First-principles data

compound	symmetry	system	functional	remark	result	measured
SrCaMo2O8	I-4m2	-	r²SCAN	-	energy above the hull (EAH) 51 meV atom⁻¹; cohesive energy Ec 5.87 eV/atom; calculated density 3.91 g/cm^3	-
O₆RhSr₄	R3̄c	-	r²SCAN	-	magnetic moment at the Rh site 0.52 μ_B	ordered moment 0.66 μB (for Rh, at 3 K, by neutron diffraction, on a polycrystal)
β-Ga1.25Al0.75O3/β-Ga0.75Al1.25O3 interface (substrate: β-Ga1.25Al0.75O3(2̄01))	-	-	a dielectric-dependent hybrid + SOC	this method failed a lab check: barrier for holes	valence band step from β-Ga0.75Al1.25O3 to β-Ga1.25Al0.75O3 0.155 eV	-
aluminate sodalite Al₆Ca₄O₁₆W	I4̄3m	-	r2SCAN+D4	-	shear modulus of a randomly oriented polycrystal 36.5 GPa; E_iso 96.4 GPa; polycrystalline Poisson's ratio ν 0.321; elastic constant C11 115 GPa; elastic constant C12 77.1 GPa; elastic constant C13 77.1 GPa	-
Al₉Pd₃Y	R32	-	r²SCAN	-	ε″ (interband, 0.5 eV) 27; ε″ (interband, 0.75 eV) 17; ε″ (interband, 1 eV) 18; ε″ (interband, 1.25 eV) 18; ε″ (interband, 1.5 eV) 22; ε″ (interband, 2 eV) 21	-
SbP	P-1	neutral P-on-Sb antisite, 36-atom cell	HSE06+D3(BJ)	doubtful: the cells may differ in a second way, such as a distortion that only some of them made, so their differences needn't come from the stated change	D(E) averaged from about 0.4 eV below to about 0.4 eV above EF 0.094 states/eV per atom	-
Sr₂GeSe₄(010) (Ama2) with an Au(110) (Fm3̄m) overlayer, fit 2	-	-	r2SCAN+rVV10	this method failed a lab check: work of separation	interfacial work of separation 0.951 J/m2	-
AgMgSc₄Zn₂	R3̄m	-	r²SCAN	-	single-crystal elastic constant C11 138 GPa; single-crystal elastic constant C12 48.6 GPa; single-crystal elastic constant C13 34.4 GPa; single-crystal elastic constant C33 154 GPa; single-crystal elastic constant C44 33.8 GPa; single-crystal elastic constant C14 -16.6 GPa	-
PtS₅Ta	Cmcm	electrons	HSE06 + SOC	-	S at carrier concentration 1e+18 cm⁻³ and T = 300 K 1 μV/K; S at carrier concentration 1e+19 cm⁻³ and T = 300 K 1 μV/K; S at carrier concentration 1e+20 cm⁻³ and T = 300 K 0 μV/K	-
Cu₂In₂Pd₂TiZr	P4̄m2	-	PBEsol	-	elastic constant C33 166.7 GPa; elastic constant C44 74.16 GPa; VRH Poisson's ratio 0.375; polycrystalline P-wave velocity 4.689 km s⁻¹; transverse acoustic velocity vT in polycrystalline form 2.097 km s⁻¹; Debye temperature derived from elastic moduli 278.9 K	-
Cs2Fe(CO3)2	C2/m	-	r2SCAN+U	-	nearest-neighbour bond length d(C–O) 1.29 Å; nearest-neighbour bond length d(Fe–O) 2.09 Å; nearest-neighbour bond length d(Cs–O) 2.96 Å	-
Cu(100) (Fm3̄m) with an YSi₂(001) (I4₁/amd) overlayer, fit 2	-	-	r2SCAN+rVV10	-	interfacial work of separation 2.82 J/m2; d_min (film–substrate) 2.26 Å; ΔΦ (YSi₂ relative to Cu) 0.0393 eV	-